{"formula": "sodium ferrate(IV) (Na4FeO4)", "sg": "P-1, #2", "xc": "r2SCAN+U", "volume [Å³/atom]": 13.2, "observed": "volume = 13.48 Å³/atom (diffraction)"}
{"formula": "Sc6As5Te", "sg": "C2/m, #12", "xc": "r2SCAN", "volume [Å³/atom]": 21.3}
{"formula": "Li10Lu10O19", "sg": "P2", "xc": "r2SCAN", "volume [Å³/atom]": 12.2}
{"formula": "In3Al2N3As2", "sg": "Cm, #8", "xc": "PBEsol", "volume [Å³/atom]": 17.4}
{"formula": "HgZn2Sn2Te5", "sg": "Imm2, #44", "xc": "PBEsol", "volume [Å³/atom]": 26.8}
{"formula": "Al2TaC2", "sg": "Immm, #71", "case": "at 3 GPa", "xc": "r2SCAN-L", "volume [Å³/atom]": 11.7}
{"formula": "GdVO4", "sg": "I41/amd", "xc": "PBEsol", "volume [Å³/atom]": 13.5, "observed": "volume = 13.63 Å³/atom (diffraction)"}
{"formula": "MgLaNi2Sn2", "sg": "P-3m1, #164", "xc": "r2SCAN", "volume [Å³/atom]": 20.6}
{"formula": "C7H13CoN6", "sg": "P21/m, #11", "xc": "r2SCAN+rVV10", "volume [Å³/atom]": 9.6}
{"formula": "C6H16Ag2Cl4N2", "sg": "P21/c, #14", "xc": "r2SCAN+rVV10", "volume [Å³/atom]": 10.6, "observed": "volume = 11.20 Å³/atom (293 K, diffraction)"}
{"formula": "CuSnVS4", "sg": "Imma, #74", "xc": "r2SCAN", "volume [Å³/atom]": 19.1}
{"formula": "C7H2N4O4", "sg": "P21/c, #14", "xc": "r2SCAN+rVV10", "volume [Å³/atom]": 11.2}